CaTc<sub>4</sub>P<sub>2</sub> (#65)
functional: r2SCAN meta-GGA
calculated bandgap: 0.00 eV

α-Sn (Fd-3m), (110) surface, 9.5 Å film, hydrogen-capped
functional: DFT-LDA
calculated bandgap: 0.53 eV
experimental value: bulk Sn (α, Fd-3m): band gap = 0.0 eV (0 K)

Ge<sub>4</sub>SSe<sub>3</sub> (#6)
functional: GW (G0W0 from PBEsol)
calculated bandgap: 1.07 eV
experimental value: GeS0.25Se0.75 (alloy, Pnma): band gap = 1.27 eV (nanostructure, diffuse reflectance)

B<sub>2</sub>PN (#8)
functional: HSE06@PBE
calculated bandgap: 2.01 eV

KF (#225), (001) plane strained biaxially by +3%
functional: GGA-PBE
calculated bandgap: 5.98 eV
experimental value: unstrained KF (Fm-3m): optical gap = 9.8 eV (lowest absorption peak)

Cu<sub>2</sub>RhPt (#139), cell parameters taken from Ru<sub>2</sub>RhPt
functional: WC+SOC
calculated bandgap: 0.00 eV

YGa<sub>3</sub>N<sub>4</sub> (#156)
functional: rSCAN
calculated bandgap: 2.01 eV

KYS2 (R-3m)
functional: HSEsol
calculated bandgap: 3.18 eV
experimental value: KYS2 (R-3m): band gap = 4.01 eV (doped, band edge in photoluminescence excitation)

SrMg<sub>2</sub>N<sub>2</sub> (#164)
functional: PBE0
calculated bandgap: 3.46 eV

antifluorite Mg<sub>2</sub>Si, -2.25% axial strain in the [110] direction
functional: HSE06 hybrid DFT
remark: doubtful: the step to a band edge, which was taken from another method's bands, may not hold here
calculated bandgap: 0.43 eV
experimental value: unstrained Mg2Si (Fm-3m): band gap = 0.79 eV

InGaS2 (P-1)
functional: DD-r2SCANH with spin-orbit coupling
calculated bandgap: 2.75 eV

BaTi<sub>2</sub>SnO<sub>6</sub> (#160)
functional: evGW0
calculated bandgap: 3.64 eV

w-AlN, (0001) plane strained biaxially by +1%
functional: WC
calculated bandgap: 3.91 eV
experimental value: unstrained AlN (adamantine, P63mc): band gap = 6.2 eV (300 K)

Sr, (10-10) film, about 7 Å thick, with La for the outermost Sr
functional: DFT-LDA
calculated bandgap: 0.00 eV

Ni<sub>4</sub>GeSi (#26), (100) plane strained biaxially by -2.4%
functional: optB88-vdW
calculated bandgap: 0.00 eV

BaSn(BO<sub>3</sub>)<sub>2</sub> (#149)
functional: HSE06 hybrid DFT
calculated bandgap: 4.60 eV